{"formula": "monoclinic BaBiO₂F", "sg": "P2₁/m, No. 11", "xc": "HSE", "electronic permittivity": 3.19, "refractive index": 1.78, "birefringence": 0.202, "reflectance below the gap": 0.079, "electronic polarisability [Å³ per formula unit]": 11.0}
{"formula": "monoclinic TlZnPO₄ (thallium zinc phosphate)", "sg": "P2₁, No. 4", "xc": "r²SCAN", "electronic permittivity": 3.28, "ionic permittivity": 9.35, "refractive index": 1.81, "birefringence": 0.001, "reflectance below the gap": 0.083, "electronic polarisability [Å³ per formula unit]": 10.8}
{"formula": "LiSr2SiO4F", "sg": "P21/m", "xc": "HSE", "electronic permittivity": 2.81, "refractive index": 1.68, "birefringence": 0.035, "reflectance below the gap": 0.064, "electronic polarisability [Å³ per formula unit]": 10.2}
{"formula": "Dion–Jacobson layered perovskite CsLaNb₂O₇", "xc": "r²SCAN", "electronic permittivity": 4.25, "ionic permittivity": 83.8, "refractive index": 2.06, "birefringence": 0.148, "reflectance below the gap": 0.120, "electronic polarisability [Å³ per formula unit]": 21.5}
{"formula": "hexagonal Al₅C₃N", "sg": "P6₃/mmc, No. 194", "xc": "HSE", "electronic permittivity": 6.39, "refractive index": 2.53, "birefringence": 0.125, "reflectance below the gap": 0.187, "electronic polarisability [Å³ per formula unit]": 15.3}
{"formula": "monoclinic CsAuCl₄ (caesium tetrachloroaurate)", "sg": "C2/c, No. 15", "xc": "HSE", "electronic permittivity": 3.21, "refractive index": 1.79, "birefringence": 0.225, "reflectance below the gap": 0.080, "electronic polarisability [Å³ per formula unit]": 18.3}
{"formula": "cubic PdHfF₆", "sg": "Fm-3m, No. 225", "xc": "HSE", "electronic permittivity": 2.16, "refractive index": 1.47, "birefringence": 0.000, "reflectance below the gap": 0.036, "electronic polarisability [Å³ per formula unit]": 9.62}
{"formula": "Cs2VO(P2O7)", "sg": "Pnma", "xc": "r2SCAN+U and HSE06", "electronic permittivity": 2.51, "ionic permittivity": 3.84, "refractive index": 1.58, "birefringence": 0.013, "reflectance below the gap": 0.051, "electronic polarisability [Å³ per formula unit]": 18.6}
{"formula": "BaMnSnF6", "sg": "P3", "xc": "HSE", "electronic permittivity": 2.68, "refractive index": 1.64, "birefringence": 0.061, "reflectance below the gap": 0.058, "electronic polarisability [Å³ per formula unit]": 12.0}
{"formula": "tetragonal MgInGaSe₄", "sg": "I-4, No. 82", "xc": "r2SCAN and r2SCAN+rVV10", "electronic permittivity": 6.07, "ionic permittivity": 2.90, "refractive index": 2.46, "birefringence": 0.044, "reflectance below the gap": 0.179, "electronic polarisability [Å³ per formula unit]": 27.7}
{"formula": "triclinic C₆H₁₂N₆O₁₀Zn", "sg": "P-1, No. 2", "xc": "r2SCAN and r2SCAN+rVV10", "electronic permittivity": 2.75, "ionic permittivity": 2.28, "refractive index": 1.66, "birefringence": 0.270, "reflectance below the gap": 0.061, "electronic polarisability [Å³ per formula unit]": 27.8}
{"formula": "rhombohedral Na₃AuS₂", "sg": "R-3c, No. 167", "xc": "HSE", "electronic permittivity": 3.87, "refractive index": 1.97, "birefringence": 0.368, "reflectance below the gap": 0.106, "electronic polarisability [Å³ per formula unit]": 16.2}
{"formula": "rhombohedral alite (C3S)", "xc": "PBE0", "electronic permittivity": 2.89, "lowest optical vibration at Γ [cm⁻¹]": 76, "highest vibration at Γ, with the longitudinal shift [cm⁻¹]": 1003}
{"formula": "triclinic Ca₂Co₃O₈", "sg": "P-1, No. 2", "xc": "HSE", "electronic permittivity": 5.90, "refractive index": 2.43, "birefringence": 0.705, "reflectance below the gap": 0.174, "electronic polarisability [Å³ per formula unit]": 21.3}
{"formula": "tetragonal HgBeSe₂", "sg": "I-42d, No. 122", "xc": "r2SCANh", "electronic permittivity": 7.38, "lowest optical vibration at Γ [cm⁻¹]": 39, "highest vibration at Γ, with the longitudinal shift [cm⁻¹]": 503}
{"formula": "GeS", "sg": "P63mc", "xc": "HSEsol", "electronic permittivity": 5.52, "lowest optical vibration at Γ [cm⁻¹]": -10, "highest vibration at Γ, with the longitudinal shift [cm⁻¹]": 405, "observed": "GeS (Pnma): electronic permittivity = 14.8 (along c)"}
{"formula": "monoclinic Pb₂Te₃", "sg": "C2/c, No. 15", "xc": "r2SCAN and r2SCAN+rVV10", "electronic permittivity": 19.5, "ionic permittivity": 57.9, "refractive index": 4.42, "birefringence": 0.516, "reflectance below the gap": 0.398, "electronic polarisability [Å³ per formula unit]": 35.0}
{"formula": "monoclinic Cd₃O₂Cl₂", "sg": "P2₁/c, No. 14", "xc": "r²SCAN", "electronic permittivity": 4.14, "ionic permittivity": 8.16, "refractive index": 2.03, "birefringence": 0.049, "reflectance below the gap": 0.116, "electronic polarisability [Å³ per formula unit]": 15.8}
{"formula": "hexagonal Ba₂Mg₂CuP₃", "sg": "P6₃/mmc, No. 194", "xc": "HSE", "electronic permittivity": 8.06, "refractive index": 2.84, "birefringence": 0.137, "reflectance below the gap": 0.229, "electronic polarisability [Å³ per formula unit]": 32.7}
{"formula": "monoclinic SrCaGeS₄", "sg": "P2₁/m, No. 11", "xc": "r²SCAN", "remark": "has imaginary modes", "electronic permittivity": 4.67, "refractive index": 2.16, "birefringence": 0.020, "reflectance below the gap": 0.135, "electronic polarisability [Å³ per formula unit]": 22.3, "highest polar longitudinal frequency [cm-1]": 458}
{"formula": "monoclinic LiNb₃O₈ (lithium triniobate)", "sg": "P2₁/c, No. 14", "xc": "HSE", "electronic permittivity": 4.80, "refractive index": 2.19, "birefringence": 0.094, "reflectance below the gap": 0.139, "electronic polarisability [Å³ per formula unit]": 18.4}
{"formula": "trigonal TlScMo₂O₈", "sg": "P-3m1, No. 164", "xc": "HSE", "electronic permittivity": 3.24, "refractive index": 1.80, "birefringence": 0.075, "reflectance below the gap": 0.082, "electronic polarisability [Å³ per formula unit]": 22.2}
{"formula": "rhombohedral Ba₃LaScS₆", "sg": "R-3c, No. 167", "xc": "r2SCAN and r2SCAN+rVV10", "electronic permittivity": 5.41, "ionic permittivity": 9.32, "refractive index": 2.33, "birefringence": 0.136, "reflectance below the gap": 0.159, "electronic polarisability [Å³ per formula unit]": 42.6}
{"formula": "rhombohedral SrHf(BO₃)₂", "sg": "R-3, No. 148", "xc": "HSE", "electronic permittivity": 3.01, "refractive index": 1.74, "birefringence": 0.124, "reflectance below the gap": 0.072, "electronic polarisability [Å³ per formula unit]": 11.6}
{"formula": "rhombohedral LaCuF₆", "sg": "R-3, No. 148", "xc": "HSE", "electronic permittivity": 2.68, "refractive index": 1.64, "birefringence": 0.044, "reflectance below the gap": 0.058, "electronic polarisability [Å³ per formula unit]": 9.89}
{"formula": "orthorhombic ZnInCrS₄", "sg": "Imma, No. 74", "xc": "r2SCAN and PBEsol+U", "electronic permittivity": 8.45, "ionic permittivity": 4.74, "refractive index": 2.91, "birefringence": 0.092, "reflectance below the gap": 0.238, "electronic polarisability [Å³ per formula unit]": 23.5}
{"formula": "monoclinic Bi₃SbS₆", "sg": "P2₁/m, No. 11", "xc": "r2SCAN and r2SCAN+rVV10", "electronic permittivity": 11.5, "ionic permittivity": 56.9, "refractive index": 3.39, "birefringence": 0.590, "reflectance below the gap": 0.296, "electronic polarisability [Å³ per formula unit]": 48.2}
{"formula": "BaZnMnTe3", "sg": "Cmcm", "xc": "r2SCAN+rVV10 and PBEsol+U", "electronic permittivity": 9.02, "ionic permittivity": 9.33, "refractive index": 3.00, "birefringence": 0.187, "reflectance below the gap": 0.250, "electronic polarisability [Å³ per formula unit]": 31.2}
{"formula": "Na2Gd2Ti3O10", "sg": "I4/mmm", "xc": "HSE06, on the structure from r2SCAN+U", "electronic permittivity": 4.28}
{"formula": "orthorhombic BiSeCl (bismuth selenide chloride)", "sg": "Pnma, No. 62", "xc": "HSE", "electronic permittivity": 7.77, "refractive index": 2.79, "birefringence": 0.476, "reflectance below the gap": 0.223, "electronic polarisability [Å³ per formula unit]": 13.2}
{"formula": "beta-AgI", "sg": "P63mc", "xc": "r²SCAN", "electronic permittivity": 4.59, "lowest optical vibration at Γ [cm⁻¹]": 18, "highest vibration at Γ, with the longitudinal shift [cm⁻¹]": 116, "mean frequency of the polar vibrations [cm⁻¹]": 97, "observed": "electronic permittivity = 4.2 (β (wurtzite))"}
{"formula": "orthorhombic ZnNi₄O₅", "sg": "Immm, No. 71", "xc": "HSE", "electronic permittivity": 4.94, "refractive index": 2.22, "birefringence": 0.012, "reflectance below the gap": 0.144, "electronic polarisability [Å³ per formula unit]": 12.6}